Simulation summary

Calculations on AgBe2AlS4 in R3m with a learned potential, harmonic, on a structure that the potential relaxed and DFT didn't yield an upper edge divided by lower edge of the lowest-frequency gap in the phonon spectrum computed with a machine-learning force field (1 without a gap) of 1, an E_ZP (ML potential) of 59.0 meV atom⁻¹ and a vibrational entropy at 298 K by a learned potential of 189.6 J/(mol K).
With GGA-PBEsol, we obtain for rock-salt LaAs an average linear thermal expansion coefficient at 300 K of 9.718 ×10⁻⁶ K⁻¹, a Grüneisen γ(300 K) of 1.481, a C_p(300 K) of 48.92 J/(mol K) and an entropy at 298.15 K of 77.64 J/(mol K).
Calculations on Li2CaF4 in I4/mmm, No. 139 with r2SCAN, harmonic yield an edge wavenumber ratio ν_high/ν_low for the first gap in the r2SCAN lattice vibration spectrum (1 in the absence of a gap) of 1, a zero-point energy (r2SCAN) of 55.3 meV atom⁻¹ and a r2SCAN vibrational entropy at 298 K of 146.3 J/(mol K).
With PET-OMAD-S (machine-learned potential), we obtain for L21 ScNi2Ga a lowest zone-center optical phonon frequency (negative if imaginary) of 121.1 1/cm, an average linear thermal expansion coefficient at 300 K of 14.63 ×10⁻⁶ K⁻¹, a Grüneisen γ(300 K) of 2.059, a C_p(300 K) of 96.48 J/(mol K) and an entropy at 298.15 K of 133.08 J/(mol K).
Calculations on CsCdSb in P-6m2, No. 187 (element: Cs) with PBEsol, harmonic yield an upper bound over lower bound of the lowest phononic bandgap from DFT-PBEsol (taken as 1 without a gap) of 1, a ZPE (PBEsol) of 14.5 meV atom⁻¹, a vibrational entropy at 298 K (PBEsol) of 161.1 J/(mol K), a PBEsol cesium phonon band center of 49 1/cm, a PBEsol ⟨F⟩ of Cs of 20 N/m and a PBEsol rms displacement of Cs along one axis at 0 K of 0.0526 Å.
With a learned potential, harmonic, at constant volume, on a structure that the potential relaxed and DFT didn't, we obtain for LiCaSb in P4/nmm, No. 129 a harmonic phonon heat capacity at 298 K calculated with a machine-learned potential of 68.7 J/(mol K).
Calculations on YCI in C2/m, No. 12 with PET-MAD, harmonic (on a structure that the potential relaxed and DFT didn't) yield an upper edge divided by lower edge of the lowest-frequency gap in the phonon spectrum computed with a machine-learning force field (1 without a gap) of 1.45, an E_ZP (ML potential) of 48.7 meV atom⁻¹, a vibrational entropy at 298 K by a learned potential of 97.2 J/(mol K) and a harmonic phonon heat capacity at 298 K calculated with a machine-learned potential of 64.2 J/(mol K).
With r2SCAN, harmonic, we obtain for Tl4(OH)Cl3 in P1 an edge wavenumber ratio ν_high/ν_low for the first gap in the r2SCAN lattice vibration spectrum (1 in the absence of a gap) of 1.22, a zero-point energy (r2SCAN) of 48.3 meV atom⁻¹ and a r2SCAN vibrational entropy at 298 K of 445.5 J/(mol K).
With PBEsol, quasi-harmonic to first order, at constant pressure, with the electrons' part, if any, we obtain for Gd3B2N4 in Immm, No. 71 an isobaric heat capacity C_p at 300 K (PBEsol) of 162.0 J/(mol K).
With PBEsol with the coupling to phonons, we obtain for L12 PdCu3 an electronic specific heat coefficient γ of 4.28 mJ/(mol K²). When PdCu3 (disordered fcc (A1), Fm-3m) is measured, the Sommerfeld coefficient is 3.08 mJ/(mol K²).
Calculations on Ni3RuAl4 in Im-3m, No. 229 with PBEsol, quasi-harmonic to first order, at constant pressure, with the electrons' part, if any yield an isobaric heat capacity C_p at 300 K (PBEsol) of 183.2 J/(mol K).
With r2SCAN+rVV10, harmonic, at constant volume, we obtain for K4CdP2 in R-3m (element: K) a C_V(298 K) from r2SCAN harmonic phonons of 167.3 J/(mol K).
Calculations on Mg2Pd5CdPb2 in R3m, No. 160 with a learned potential, quasi-harmonic to first order, at constant pressure, on a structure that the potential relaxed and DFT didn't yield a constant-pressure heat capacity at 300 K from a machine-learning potential of 251 J/(mol K).
With PBEsol, harmonic, at constant volume, we obtain for Cs3GaTe3 in P63/m, No. 176 a constant-volume heat capacity at 298 K (PBEsol, harmonic approximation) of 171.5 J/(mol K).
Calculations on rock-salt NaBr with GGA-PBEsol yield an average linear thermal expansion coefficient at 300 K of 38.70 ×10⁻⁶ K⁻¹, a Grüneisen γ(300 K) of 1.641, a C_p(300 K) of 51.34 J/(mol K) and an entropy at 298.15 K of 85.88 J/(mol K). When NaBr (Fm-3m) is measured, the linear thermal expansion coefficient is 42 10⁻⁶/K (rocksalt, 293 K), the Grüneisen parameter is 1.697 (rock salt, 298 K), the heat capacity is 51.2 J/(mol K) (cubic, 298 K) and the standard entropy is 86.8 J/(mol K) (298.15 K, evaluated compilation).
With a learned potential, harmonic, at constant volume, on a structure that the potential relaxed and DFT didn't, we obtain for La2Be2TiO7 in P-421m, No. 113 a harmonic phonon heat capacity at 298 K calculated with a machine-learned potential of 212 J/(mol K).
With PBEsol, quasi-harmonic to first order, at constant pressure, we obtain for BaBi3 in Pm-3m an isobaric heat capacity C_p at 300 K (PBEsol) of 109.2 J/(mol K).
With PET-OMAD-S (machine-learned potential), we obtain for YMg in R-3m, No. 166 an average linear thermal expansion coefficient at 300 K of 15.69 ×10⁻⁶ K⁻¹, a Grüneisen γ(300 K) of 1.288, a C_p(300 K) of 48.46 J/(mol K) and an entropy at 298.15 K of 74.14 J/(mol K).
Calculations on TbNiAl in P-62m with PBEsol, quasi-harmonic to first order, at constant pressure, with the electrons' part, if any yield an isobaric heat capacity C_p at 300 K (PBEsol) of 73.2 J/(mol K).
Calculations on LaPb3 in Pm-3m, No. 221 (pressure: 4 GPa) with PET-OMAD-S (machine-learned potential) yield a lowest zone-center optical phonon frequency (negative if imaginary) of 61.88 1/cm, an average linear thermal expansion coefficient at 300 K of 16.60 ×10⁻⁶ K⁻¹, a Grüneisen γ(300 K) of 2.154, a C_p(300 K) of 101.84 J/(mol K) and an entropy at 298.15 K of 213.16 J/(mol K). Measurements on LaPb3 (Pm-3m) at ambient pressure find a linear thermal expansion coefficient of 17.7 10⁻⁶/K (298 K, thermal expansion measured between 77 and 900 K).
With r2SCAN, harmonic, we obtain for Li3LaSb2 in P-3m1, No. 164 a r2SCAN vibrational entropy at 298 K of 195.0 J/(mol K), a softest cell-doubling zone-boundary phonon in r2SCAN (imaginary frequencies given as negative) of 42 1/cm, a highest optical phonon frequency at the Gamma point calculated with r2SCAN without LO/TO splitting of 368 1/cm, a r²SCAN mean phonon frequency of 193 1/cm, a zero-point energy (r2SCAN) of 36.0 meV atom⁻¹ and a max. imag. phonon freq. (r2SCAN, listed as negative, 0 if none) of 0 1/cm.
With GGA-PBEsol, we obtain for α-Li3Sb a lowest zone-center optical phonon frequency (negative if imaginary) of 54.07 1/cm, an average linear thermal expansion coefficient at 300 K of 17.94 ×10⁻⁶ K⁻¹, an in-plane (⊥ c) coefficient of linear thermal expansion at 300 K of 20.90 ×10⁻⁶ K⁻¹, a linear thermal expansion coefficient parallel to the c axis at 300 K of 12.02 ×10⁻⁶ K⁻¹, a Grüneisen γ(300 K) of 0.846 and a C_p(300 K) of 89.04 J/(mol K).
Calculations on cubic TaC with PBEsol with the coupling to phonons yield an electronic specific heat coefficient γ of 2.55 mJ/(mol K²). Experimentally, TaC (Fm-3m) has a Sommerfeld coefficient of 3.2 mJ/(mol K²) (nearly stoichiometric, composition closest to 1:1).
With GGA-PBEsol, we obtain for HfRuPtSi2 in I-4m2, No. 119 a lowest zone-center optical phonon frequency (negative if imaginary) of 82.24 1/cm, an average linear thermal expansion coefficient at 300 K of 8.158 ×10⁻⁶ K⁻¹, a Grüneisen γ(300 K) of 2.167, a C_p(300 K) of 113.00 J/(mol K) and an entropy at 298.15 K of 153.80 J/(mol K).